Calculated properties

| Compound | Symmetry | Functional | Remark | Formation enthalpy [eV atom⁻¹] | expt. |
|---|---|---|---|---|---|
| MgZrPd2Zn2 | P-3m1, No. 164 | DFT-r2SCAN | - | -0.5 | - |
| Sr2AlWO6 | I4/mmm, No. 139 | r2SCAN+U | - | -3.0 | - |
| Ti4Cu | I4/m, No. 87 | DFT-HSE06 | - | 0.1 | - |
| SrGaAlS4 | P4/nbm, No. 125 | DFT-PBEsol | - | -1.3 | - |
| B2 IrAl | - | SCAN | - | -1.2 | formation enthalpy = -185 kJ/mol (by direct synthesis calorimetry) |
| YGe | F-43m | SCAN | doubtful: it includes the strain energy of another functional's geometry | 0.1 | - |
| LiZrCu4 | F-43m, No. 216 | AM05 | doubtful: it includes the strain energy of another functional's geometry | -0.1 | - |
| Li3Tb2HoSe6 | C2/m, No. 12 | DFT-r2SCAN | - | -2.0 | - |
| YSc2In2N5 | C2/m, No. 12 | DFT-PBEsol | - | -1.1 | - |
| HgGeSb2 | I-42d, No. 122 | TPSS | doubtful: it includes the strain energy of another functional's geometry | 0.1 | - |
| V2Cr3 | I4/mmm, No. 139 | DFT-r2SCAN | - | 0.0 | - |
| GaGeTe3 | P-31m, No. 162 | vdW-DF2 | doubtful: it includes the strain energy of another functional's geometry | 0.0 | - |
| Nd3Rh4Ge13 | Pm-3n, No. 223 | DFT-r2SCAN | - | -0.5 | - |
| TiSnCl6 | R3, No. 146 | r2SCAN+rVV10 | - | -1.6 | - |
| K5Te3 | I4/m | r2SCAN+rVV10 | - | -1.2 | - |
| Pd2Pt6Sn | P42/mnm | DFT-r2SCAN | - | -0.2 | - |
| In4TiSe4S4 | R3m, No. 160 | r2SCAN+rVV10 | - | -0.8 | - |
| schreibersite (triiron phosphide) | - | DFT-r2SCAN | - | -0.3 | formation enthalpy = -39 kcal/mol (298 K) |
| titanium tritelluride | Cmcm, No. 63 | r2SCAN+rVV10 | - | -0.6 | - |
| Ag2In5 | C2/m, No. 12 | DFT-r2SCAN | doubtful: it includes the strain energy of another functional's geometry | 0.0 | - |
| AlThSbO6 | P312 | DFT-HSE06 | - | -2.8 | - |
| hexagonal monocalcium aluminate | - | DFT-r2SCAN | - | -3.3 | CaAl2O4 (P21/c): formation enthalpy = -2326.3 kJ/mol (298.15 K) |
| AcRhTeO6 | P312, No. 149 | DFT-r2SCAN | - | -1.9 | - |
| Cs2PbCl4 | C2/m | WC | - | -1.9 | - |